DFT results

rock-salt SrO (Fm-3m); rigid-ion Morse (force field); average volume per atom: 17.0 A^3/atom; vs observed: volume 17.01 Å³/atom (diffraction)
Na3MnCl6 (P21/c); r2SCAN+U; average volume per atom: 22.8 A^3/atom
TlPbAcCl₆ (Imm2, no. 44); r2SCAN+rVV10; average volume per atom: 29.9 A^3/atom
RhPSe (R3, no. 146); r2SCAN; average volume per atom: 16.5 A^3/atom
CrSCl (Pmn21); r2SCAN+rVV10; average volume per atom: 18.9 A^3/atom
cubic Na₂S, at 4 GPa; PBE; average volume per atom: 21.4 A^3/atom; vs observed: Na2S (Fm-3m) at ambient pressure: volume 23.39 Å³/atom (diffraction)
CsHgBrCl₂ (I4/mcm, no. 140); r2SCAN+rVV10; average volume per atom: 31.9 A^3/atom
InAlP₂ (P-4m2, no. 115), +2.4% biaxial strain in the (100) plane; PET-OMat-S (machine-learned potential); average volume per atom: 24.2 A^3/atom
AgI (P3m1, no. 156); r2SCAN; average volume per atom: 32.7 A^3/atom; vs observed: AgI (P6mm): volume 34.45 Å³/atom (diffraction)
cubic KTaO₃, -3% uniaxial strain along [001]; r2SCAN; average volume per atom: 12.5 A^3/atom; vs observed: unstrained KTaO3 (Pm-3m): volume 12.69 Å³/atom (298 K, diffraction)
rocksalt TaC, -0.8% biaxial strain in the (001) plane; PBEsol; average volume per atom: 10.8 A^3/atom; vs observed: unstrained TaC (Fm-3m): volume 11.04 Å³/atom (diffraction)
zincblende BN, +1% biaxial strain in the (111) plane; SevenNet-0 (machine-learned potential); average volume per atom: 6.0 A^3/atom; vs observed: unstrained BN (F-43m): volume 5.91 Å³/atom (diffraction)
Cu3CdSeI3 (P-3m1); r2SCAN+D4; average volume per atom: 27.3 A^3/atom
zincblende BP (F-43m, no. 216); PBE; average volume per atom: 11.8 A^3/atom; vs observed: volume 11.68 Å³/atom (diffraction)
KCu₂MnO₆ (Cmcm, no. 63); r2SCAN+U; average volume per atom: 13.8 A^3/atom
Pb₂CdTeO₆ (R-3, no. 148); r2SCAN+rVV10; average volume per atom: 13.9 A^3/atom
BeWO₄ (F-43m, no. 216); LDA; average volume per atom: 19.3 A^3/atom
LiMgRh₃Zn (P-6, no. 174); PBE; average volume per atom: 14.2 A^3/atom
In₂B₂P₃As (Pmm2, no. 25), -0.75% biaxial strain in the (100) plane; PET-OMat-S (machine-learned potential); average volume per atom: 18.6 A^3/atom
LiLaSb₂ (I4/mmm, no. 139); r2SCAN; average volume per atom: 27.0 A^3/atom
KSr₂Cu₂Cl₂ (P-6m2, no. 187); r2SCAN; average volume per atom: 27.2 A^3/atom
Zr4PdZn (Cmmm); r2SCAN; average volume per atom: 20.3 A^3/atom
BaMg (Cmcm, no. 63); PBE; average volume per atom: 43.3 A^3/atom
CaN₂ (C2/c, no. 15); r2SCAN+rVV10; average volume per atom: 12.7 A^3/atom
LiF (Fm-3m, no. 225), +2% biaxial strain in the (111) plane; PET-MAD-S 1.6 (machine-learned potential); average volume per atom: 8.3 A^3/atom; vs observed: unstrained LiF (Fm-3m): volume 8.17 Å³/atom (diffraction)
BaB₂H₂ (P-3m1, no. 164); MACE-MPA-0 (machine-learned potential); average volume per atom: 11.6 A^3/atom
TaAl (P-3m1); SevenNet-l3i5 (machine-learned potential); average volume per atom: 17.4 A^3/atom
Gd₂Fe₂Ru₃Ga₉ (I4/mmm, no. 139); r2SCAN; average volume per atom: 15.7 A^3/atom
MgCN₂ (R-3m, no. 166); r2SCAN; average volume per atom: 10.8 A^3/atom
Co3CrO4(OH)4 (Pm); r2SCAN+rVV10; average volume per atom: 7.0 A^3/atom
delafossite CuAlO₂ (R-3m, no. 166); LDA; average volume per atom: 9.6 A^3/atom; vs observed: volume 10.04 Å³/atom (diffraction)